DFT results

PtS (P42/mmc, no. 131) by r2SCAN meta-GGA => volume at 300 K 18.77 Å³/atom, density at 300 K 10.05 g/cm³, static bulk modulus 136 GPa, bulk modulus at 0 K 134 GPa, bulk modulus at 300 K 133 GPa, heat capacity at constant pressure at 300 K 43.4 J/(mol K) [experiment: volume 18.36 Å³/atom (diffraction), density 10.04 g/cm³ (300 K), heat capacity 43.4 J/(mol K) (298.15 K, evaluated table of thermochemical data)]
Ba3Cu2O10PtY2 (C2/m, no. 12) by r2SCAN meta-GGA => volume at 300 K 14.56 Å³/atom, density at 300 K 6.79 g/cm³, static bulk modulus 114 GPa, bulk modulus at 0 K 111 GPa, bulk modulus at 300 K 108 GPa, heat capacity at constant pressure at 300 K 380 J/(mol K) [experiment: volume 14.38 Å³/atom (diffraction)]